DFT results

| crystal | symmetry | case | experiment | theory | remark | result |
|---|---|---|---|---|---|---|
| HfGe2(021)/RuSb2(010) interface | - | - | - | r²SCAN+rVV10 | - | shortest distance across 2.36 Å; interface dipole 0.00351 eV |
| Mg2 Ni2 Ru1 Zn5 | P4/mbm, tetragonal | - | - | r2SCAN meta-GGA | - | field gradient Vzz (Mg) 2.38 ×10²¹ V/m²; field gradient's asymmetry (Mg) 0.92; quadrupole coupling size (Mg) 11.5 MHz; highest NQR line (Mg) 3.07 MHz; field gradient Vzz (Ni) -1.89 ×10²¹ V/m²; field gradient's asymmetry (Ni) 0.63 |
| Heusler Ru2MnGa | - | - | - | PET-OMat (a learned potential that was trained on PBE), at its own relaxed structure and not DFT's | - | energy of formation -0.23 eV/atom |
| BiTh4Te3 | P4/mmm | - | - | r²SCAN+rVV10 | - | states at Fermi level with spin-orbit coupling 0.55 per eV per atom |
| pyrite-type PtBi2 | Pa-3 | - | - | r²SCAN+SOC | The undoped crystal's own electrons and holes change the coefficient by 10 μV/K or more up to 10²¹ per cm³ at 300 K, up to 10²¹ at 600 K and up to 10²¹ at 900 K, and the second set's often at heavier doping and lower temperature too. Those values hang on the overlap, and on giving electrons and holes the same relaxation time. HSE06 gives these bands no gap | undoped conductivity over relaxation time (300 K) 91 ×10¹⁸ per Ω m s; undoped conductivity over relaxation time (600 K) 97 ×10¹⁸ per Ω m s; undoped conductivity over relaxation time (900 K) 110 ×10¹⁸ per Ω m s |
| Ge2 O1 Sr2 Y2 | I4/mmm, tetragonal | - | - | r2SCAN meta-GGA | - | electrons per atom (filled shells, Y 4d) 1.8; band centre from the Fermi level (filled shells, Y 4d) -3.02 eV; electrons per atom (filled shells, Ge 4s) 1.5; band centre from the Fermi level (filled shells, Ge 4s) -7.84 eV; electrons per atom (filled shells, Ge 4p) 3.8; band centre from the Fermi level (filled shells, Ge 4p) -1.54 eV |
| Ni2 Se3 | P21/m, monoclinic | - | - | DFT (PBEsol) | - | density of states within about 0.2 eV of the Fermi level 0.664 states/eV per atom |
| Al1 Mn1 Pb1 | Pnma, orthorhombic | - | - | DFT (PBEsol) | - | volume 18.9 Å³/atom |
| Al6 Au1 La2 Si4 | R-3m, rhombohedral | - | - | r2SCAN meta-GGA | - | field gradient's asymmetry (La) 0.00 |
| Rb2 S3 Sc6 Se6 | P-31m, trigonal | - | - | r2SCAN meta-GGA | - | bulk modulus 36 GPa |
| Cu1 La2 Si1 | P21/m, monoclinic | - | - | r2SCAN meta-GGA | - | volume 25.8 Å³/atom |
| MnTe | F-43m | +1.5% biaxial strain in the (111) plane | unstrained MnTe (P63/mmc): volume 25.20 Å³/atom (diffraction) | DFT-LDA | - | volume 28.4 Å³/atom |
| Ca3 Co2 O5 | Amm2, orthorhombic | - | - | r²SCAN+U | - | net moment 0.00 μB/atom |
| Hf3Ni5 | Cmcm | - | - | r2SCAN meta-GGA | - | mean Bader charge (Hf) 1.59 e; mean Bader charge (Ni) -0.95 e |
| IrCo | - | (010) film, about 8 Å thick ({0001} on the underlying hexagonal axes), with Ru for the outermost Co | - | HSE06 hybrid DFT | doubtful | density of states within about 0.2 eV of the Fermi level 0.616 states/eV per atom; largest spin moment on one atom 2.282 μB |
| Al4 As4 Se1 Zn1 | R3m, rhombohedral | - | - | r²SCAN+rVV10 | - | volume 22.7 Å³/atom |